formula; space group; method; Reuss bulk modulus at 300 K by a learned potential [GPa]; expt.
Ni7Ga9; #164; a learned potential, Reuss's bound at 300 K, on a structure that the potential relaxed and DFT didn't; 134.6; -
NbW3; #225; PET-MAD, Reuss's bound at 300 K, on a structure that the potential relaxed and DFT didn't; 200.4; -
Zr2Co; #140; a learned potential, Reuss's bound at 300 K, on a structure that the potential relaxed and DFT didn't; 112.7; bulk modulus 100 GPa (tetragonal CuAl2-type, 303 K, high-pressure synchrotron XRD)
Li2NiO2; P-3m1; a learned potential, Reuss's bound at 300 K, on a structure that the potential relaxed and DFT didn't; 118.5; -